scheelite-type KIO4
functional: PBE
mean atomic volume: 18.7 Å3/atom
experimental value: volume 17.49 Å³/atom (diffraction)

cubic Ac2MgIr (Fm-3m)
functional: r²SCAN+rVV10
mean atomic volume: 28.3 Å3/atom

tetragonal MnCoAl5 (P4/mmm)
functional: r²SCAN
mean atomic volume: 14.7 Å3/atom

tetragonal Pd9Pt2Zn (P4/mmm)
functional: r²SCAN
mean atomic volume: 14.8 Å3/atom

orthorhombic Cu2SnTeS2 (Imm2)
functional: r²SCAN
mean atomic volume: 22.6 Å3/atom

rhombohedral Mg4Ag3Zn (R-3m)
functional: r²SCAN
mean atomic volume: 17.9 Å3/atom

monoclinic Zn3SeS2 (Cc)
functional: r²SCAN+rVV10
mean atomic volume: 20.3 Å3/atom

rhombohedral CuRhS2 (R-3m)
functional: PBEsol
mean atomic volume: 17.7 Å3/atom

tetragonal Ca3Ag2Al (P4/mmm)
functional: rMS-RPBEl
mean atomic volume: 26.6 Å3/atom

Hf3NbMn8 (P3m1)
functional: r²SCAN
mean atomic volume: 15.6 Å3/atom

tetragonal CrRhSbO6 (P42nm)
functional: r²SCAN+U
mean atomic volume: 10.7 Å3/atom

rhombohedral MgHgSeS (R3m)
functional: r²SCAN+rVV10
mean atomic volume: 25.7 Å3/atom